LiGe$_{2}$As$_{3}$ (space group Cc), (010) surface plane
functional: r²SCAN+rVV10
surface energy: 0.81 J/m²

Pt$_{7}$Sn$_{3}$ (space group C2/m)
functional: r2SCAN
interband ε2 (0.5 eV): 31
interband ε2 (0.75 eV): 28
interband ε2 (1 eV): 36
interband ε2 (1.25 eV): 42
interband ε2 (1.5 eV): 36
interband ε2 (2 eV): 33

amorphous tantalum yttrium hafnium oxide (Y/(Ta+Y+Hf) = 0.37, Hf/(Ta+Y+Hf) = 0.05)
functional: r²SCAN+rVV10
remark: a learned potential made the glass
electronic dielectric constant: 4.16
static dielectric constant: 18.3

MnCrNbTe$_{4}$ (space group Cm)
functional: r2SCAN
states at Fermi level with spin-orbit coupling: 0.24 per eV per atom

LaCo$_{3}$Sn$_{2}$ (space group P6$_{3}$/mmc)
functional: r2SCAN
field gradient Vzz (La): -1.46 ×10²¹ V/m²
field gradient's asymmetry (La): 0.00
quadrupole coupling size (La): 7.28 MHz
highest NQR line (La): 1.56 MHz
field gradient Vzz (Sn): -4.93 ×10²¹ V/m²
field gradient's asymmetry (Sn): 0.00

Ti$_{2}$Co$_{3}$Ge (space group P6$_{3}$/mmc)
functional: SevenNet-0 (machine-learned potential)
elastic constant C44: 40.96 GPa
Poisson's ratio (Hill average): 0.364
longitudinal speed of sound in a polycrystal: 6.038 km/s
transverse speed of sound in a polycrystal: 2.792 km/s
elastic Debye temperature: 399.4 K

Y$_{3}$ZrP$_{4}$ (space group Cmmm)
functional: r2SCAN
elastic constant (C11): 193 GPa
elastic constant (C12): 33.2 GPa
elastic constant (C13): 81.2 GPa
elastic constant (C22): 245 GPa
elastic constant (C23): 32.2 GPa
elastic constant (C33): 192 GPa

AlGaO$_{3}$ (space group C2/c), -1.6% biaxial strain in the (001) plane
functional: HSE06
calculated band gap: 5.03 eV
measured: AlGaO3 (alloy, R-3c): band gap = 6.45 eV (film, XPS energy-loss onset)